First-principles data

## Hf4CuN2 (Cmcm)
r2SCAN results
shear modulus: 120 GPa
Young's modulus: 300 GPa

## cubic BAs (F-43m)
r²SCAN+rVV10 results
shear modulus: 138 GPa
Young's modulus: 313 GPa
observed: shear modulus 128 GPa (zinc blende, single crystal, from measured elastic constants), Young's modulus 388 GPa (cubic, single crystal)

## Ba4Sn11RuO16 (P1)
r2SCAN results
shear modulus: 18 GPa
Young's modulus: 46 GPa

## Ba2TmCu3O7 (Pmmm)
PBEsol results
shear modulus: 63 GPa
Young's modulus: 164 GPa